DFT-r2SCAN run on (10-10)-oriented Ti6Sn2P surface (P-62m, No. 189), outermost layer Ti, subsurface Sn finished: outward relaxation of surface Ti atoms relative to the slab center = -0.20 Å
DFT-r2SCAN run on HfVNi2Ge4 (P4mm), on the lattice of HfTiNi2Ge4 finished: electron spin polarization in an energy window around E_F = -23.81 %, maximum atom-resolved spin moment = 1.241 Bohr magnetons
r²SCAN+U run on Li2CrF6 (P2_1/c, No. 14) finished: stiffness matrix element C44 = 32.4 GPa, stiffness matrix element C55 = 32.0 GPa, stiffness matrix element C66 = 43.6 GPa, stiffness matrix element C15 = -1.4 GPa, stiffness matrix element C25 = 0.0 GPa, stiffness matrix element C35 = -0.6 GPa
r²SCAN with HSE06 band edges run on Al2AsP (P-4m2), O on P's site, in the growth that favours it most finished: energy of formation for net charge +1 with the electron chemical potential at the VBM = 1.33 eV, energy of formation for net charge -1 with the electron chemical potential at the VBM = 4.55 eV
r²SCAN with HSE06 band edges run on trirutile zinc tantalate, Ta vacancy (VTa) finished: unpaired electron count at charge +3 = 0.00, unpaired electron count at charge 0 = 1, unpaired electron count at charge -5 = 0.00
DFT-r2SCAN run on NiGeS (Pca2_1, No. 29) finished: modulus of rigidity = 86 GPa, E = 210 GPa
r²SCAN+rVV10 with HSE06 band edges run on RhSF (P3m1, No. 156), antisite S on the F sublattice (SF), at the allowed chemical potentials that minimize its formation energy (remark: further charges may be stable) finished: energy of formation for net charge -1 with the electron chemical potential at the VBM = 2.07 eV
r²SCAN+rVV10 with HSE06 band edges run on Ba3Nb2O8(01-12)/praseodymium oxysulfide (01-11) heterointerface (remark: 4f levels left out) finished: valence band offset of the film with respect to the substrate = -1.98 eV, conduction band offset of the film with respect to the substrate = 0.33 eV
r²SCAN+rVV10 run on Ti2SbS6 (C2/m, No. 12) finished: modulus of rigidity = 21.1 GPa, E = 53.3 GPa, Poisson coefficient = 0.26, density = 3.57 g cm⁻³, bulk modulus = 28.5 GPa, Ranganathan–Ostoja-Starzewski anisotropy index = 9.2
r²SCAN+rVV10 run on (Sn0.8Zr0.14Ge0.06)O2 glass (remark: a learned potential made the glass; this method failed its lab check; its conductivities tend to be low) finished: Allen-Feldman thermal conductivity at 600 K = 0.970 W m⁻¹ K⁻¹
PET-OMAD-S (machine-learned potential) run on Hf3TiRh4Si4 (P-1, No. 2) finished: ΔE_f = -1.10 eV per atom
HSE06+SOC run on BaSrMgBi2 (Cmc2_1, No. 36), holes finished: (PF/τ)_max (300 K, abs(S) ≥ 100 μV/K) = 2.2 ×10¹⁰ W/(m K² s)
DFT-r2SCAN run on LiSr2CuN2 (P4_2/mnm, No. 136) finished: electric field gradient V_zz at Li = -0.68 ×10²¹ V/m², Li quadrupolar asymmetry parameter η_Q = 0.05, unsigned quadrupole coupling constant (QCC) of Li = 0.661 MHz, highest Li NQR frequency = 0.331 MHz, electric field gradient V_zz at Sr = -8.77 ×10²¹ V/m², Sr quadrupolar asymmetry parameter η_Q = 0.00
DFT-r2SCAN run on Ni9AlSb2 (P4/mmm, No. 123) finished: unsigned quadrupole coupling constant (QCC) of Sb = 31.5 MHz, highest Sb NQR frequency = 9.46 MHz
DFT-r2SCAN run on Ba4Hf3O10 (I4/mmm, No. 139) finished: B/G ratio = 1.75, longitudinal sound velocity = 5.66 km s⁻¹, speed of sound (transverse waves) = 3.23 km s⁻¹, average acoustic velocity = 3.59 km s⁻¹, Θ_D = 428 K, minimum phonon thermal conductivity = 1.1 W m⁻¹ K⁻¹
r²SCAN+rVV10 run on BaAg2SiTe2S2 (Fmm2, No. 42) finished: ΔE_f = -0.81 eV per atom
PBE0 run on wurtzite aluminum nitride, Si–O defect pair (SiAl–ON) (remark: at or just beyond a band edge in HSE06) finished: trap level E_t − E_v (−1/−2) = 6.07 eV, trap depth E_c − E_t (−1/−2) = 0.25 eV
DFT-r2SCAN run on (10-10)-oriented α-hafnium surface, outermost layer Hf, subsurface Hf finished: mean tensile surface stress (τ_11 + τ_22)/2 = 1.8 N/m
DFT-PBEsol run on RbAg3Cl6 (Cmmm, No. 65) finished: DOS near E_F (about ±0.2 eV) = 0.366 states/eV per atom
DFT-r2SCAN run on Hf2MnAg (P4/mmm, No. 123) finished: first-neighbor distance r(Hf–Mn) = 2.70 Å, first-neighbor distance r(Hf–Ag) = 3.01 Å
DFT-PBEsol run on (001)-oriented cadmium selenide surface (P4_2/mnm, No. 136), 4.3 Å slab finished: surface EA = 3.64 eV; vs measured: CdSe (P63mc): surface electron affinity = 4.95 eV (approximate value)
r²SCAN+U run on Ba2CaCr2F14 (P2/c, No. 13) finished: magnetic moment = 0.21 μB per atom
SCAN run on Sc3AlO6 (R3, No. 146) (remark: doubtful) finished: directionally averaged hole effective mass (harmonic mean) = 1.417 m_e
r²SCAN with HSE06 band edges run on Sr2Hf3O8 (C2/m), Sr vacancy, in the growth that favours it most finished: energy of formation for net charge +3 with the electron chemical potential at the VBM = 1.64 eV, energy of formation for net charge +1 with the electron chemical potential at the VBM = 4.27 eV, energy of formation for net charge 0 with the electron chemical potential at the VBM = 5.21 eV, energy of formation for net charge -1 with the electron chemical potential at the VBM = 5.80 eV, energy of formation for net charge -2 with the electron chemical potential at the VBM = 7.47 eV
r²SCAN with HSE06 band edges run on Ba4Ti3O10 (Fmm2, No. 42), N substitutional on O (NO), 8d (0.24, 0, 0.27), at the defect's most favourable chemical potentials finished: energy of formation for net charge +1 with the electron chemical potential at the VBM = 0.56 eV, energy of formation for net charge 0 with the electron chemical potential at the VBM = 2.09 eV, energy of formation for net charge -1 with the electron chemical potential at the VBM = 3.85 eV
DFT-HSE06 run on Ba3W2O9 (R-3c), W vacancy (remark: further charges may be stable) finished: trap level E_t − E_v (+1/0) = 1.66 eV, trap depth E_c − E_t (+1/0) = 3.35 eV, trap level E_t − E_v (0/−1) = 2.22 eV, trap depth E_c − E_t (0/−1) = 2.79 eV, trap level E_t − E_v (−1/−2) = 2.86 eV, trap depth E_c − E_t (−1/−2) = 2.15 eV
r²SCAN+rVV10 run on AgPSe4 (P-1, No. 2) finished: electric field gradient V_zz at P = -0.63 ×10²¹ V/m², P quadrupolar asymmetry parameter η_Q = 0.93
DFT-r2SCAN run on Ti3ZrC2As2 (P3m1), on the lattice of Ti3TaC2As2 finished: DOS near E_F (about ±0.2 eV) = 0.613 states/eV per atom
DFT-r2SCAN run on YAuSn (P6_3mc, No. 186) finished: yttrium 4d density of states at the Fermi energy per eV per yttrium atom = 0.23, gold 5d density of states at the Fermi energy per eV per gold atom = 0.033, tin 5s density of states at the Fermi energy per eV per tin atom = 0.004, tin 5p density of states at the Fermi energy per eV per tin atom = 0.065
DFT-r2SCAN run on Lu(OH)Se (P2_1/m, No. 11) finished: energy separation between the two highest valence bands = 0.47 eV
DFT-r2SCAN run on ZnO (P63mc), (10-10) surface, ending in half a plane of ZnO over ZnO finished: mean tensile surface stress (τ_11 + τ_22)/2 = -1.2 N/m
DFT-PBEsol run on Ba3Lu4O9 (R3, No. 146) finished: computed min. direct gap = 3.426 eV; vs measured: band gap = 5.64 eV (powder, diffuse reflectance)